First-principles data

Within r2SCAN, PtIr2Ni (space group No. 99) is found to have a nearest neighbours (Ni–Ir) of 2.58 Å, a nearest neighbours (Ni–Pt) of 2.63 Å and a nearest neighbours (Ir–Ir) of 2.67 Å.
In experiments on Zn2Ca (Imma), a = 4.591, b = 7.337, c = 7.667 Å (on the paper's own axes). Within HSE06+D3, Zn2Ca (space group No. 74) is found to have a lattice constant a of 4.531 Å, a lattice constant b of 7.204 Å and a lattice constant c of 7.404 Å.
Within r2SCAN+rVV10, hafnium oxide (001) [P4_2/nmc] grown on CZTS(001) [I-4], lattice match 2 is found to have a work of separation of 0.386 J/m² and a shortest distance across of 2.04 Å.
Within r2SCAN, CrMo3Ta4 (space group No. 123) is found to have a reflectance (450 nm) of 51 %, a reflectance (550 nm) of 50 %, a reflectance (633 nm) of 53 % and a reflectance (650 nm) of 54 %.